DFT results

LiGa2 (Fm-3m) | PW91 | lowest optical phonon at the zone centre (negative if imaginary): 101.5 cm⁻¹
D019 Mg0.25Cd0.75 | r²SCAN | volume: 21 Å³ per atom [experiment: volume = 21.22 Å³/atom (diffraction)]
ZrPoTe2Cl6 (P2) | HSE06+D3 | energy of formation: -1.2 eV per atom
olivine FePO4 (Pnma) | r2SCAN+U | volume: 11 Å³ per atom [experiment: volume = 11.32 Å³/atom (diffraction)]
Lu3BO6 (Cmc21) | r²SCAN | energy of formation: -3.5 eV per atom
TiSiC2 (R3m) | GGA-PBE | energy of formation: -0.1 eV per atom
rock-salt CdS | GGA-PBEsol | bulk modulus: 84 GPa [experiment: CdS (P63mc): bulk modulus = 64.3 GPa]
EuTe (P63/mmc) | GGA-PBE | density: 6.56 g/cm³ | energy above competing phases: 33 meV/atom | cohesive energy: 3.84 eV/atom | states at Fermi level: 0.29 per eV per atom [experiment: EuTe (phase not stated): density = 6.48 g/cm³ (298 K, cubic crystals)]
NbAlB4 (P6/mmm) | r²SCAN | density: 5.10 g/cm³ | cohesive energy: 6.21 eV/atom | states at Fermi level: 0.12 per eV per atom
BiSc2Se3I3 (Pmmn) | r2SCAN+D4 | energy of formation: -1.3 eV per atom
rock-salt KH | GGA-PBEsol (remark: without LO-TO splitting) | top optical phonon: 470 cm⁻¹
Cs2RbInF6 (Fm-3m) | r²SCAN | net moment: 0.0 μB per atom